At the optB88-vdW level, ordered PbSe₀.₅Te₀.₅ (R3̄m, rhombohedral) ((0001) biaxial strain, ε∥ = +3%, ε⊥ = 0) shows a theoretical bandgap of 0.66 eV. Experiment gives unstrained PbSe0.5Te0.5 (alloy, Fm-3m) a band gap of 0.3 eV (300 K, optical gap).
At the HSE level, YSI (Pmmn) shows a theoretical bandgap of 3.52 eV.
According to HSE12s, Ba6GaBiSb (P-6) has a theoretical bandgap of 0.00 eV.
At the HSE level, Rb₄AmF₁₀ (C2/m, monoclinic) shows a theoretical bandgap of 2.53 eV.
According to r²SCAN, a (100) slab of Sc₂InN₃ (P4/nmm, tetragonal) (9.6 Å thick) (remark: doubtful: the gap is so narrow that the bands may be crossed or inverted) has a theoretical bandgap of 0.13 eV.
According to r²SCAN, the (110) surface of Sc5RhPd4 (P4/mmm) (9.2 Å film) has a theoretical bandgap of 0.00 eV.
According to HSE, LiIrTeO₆ (P3̄1c, trigonal) has a theoretical bandgap of 0.78 eV.
At the HSE level, GeRuTe (P21/c) shows a theoretical bandgap of 0.77 eV.
At the r²SCAN level, Sr₃MgAl₈ (R3m, rhombohedral) shows a theoretical bandgap of 0.00 eV.
According to HSE, ordered Sn₀.₂₅Ge₀.₅Si₀.₂₅ (I4̄2d, tetragonal) has a theoretical bandgap of 0.96 eV.
At the HSE06+D3 level, Be₂PoTe (Pna2₁, orthorhombic) shows a theoretical bandgap of 2.53 eV.
According to HSE, chalcopyrite-type CuPN₂ has a theoretical bandgap of 3.29 eV.
According to vdW-DF, HfCoNiSi₃ (R3m, rhombohedral) (+1.5% (0001) biaxial strain) has a theoretical bandgap of 0.00 eV.
According to HISS, Ta₃Pt₄Cu (Pmmm, orthorhombic) (cell parameters taken from Ta₃Ru₄Cu) has a theoretical bandgap of 0.00 eV.
According to HSEsol, HfRuCoAl (F4̄3m, cubic) (remark: doubtful) has a theoretical bandgap of 0.55 eV.
At the WC level, HfTi₂C₂ (P3m1, trigonal) shows a theoretical bandgap of 0.00 eV.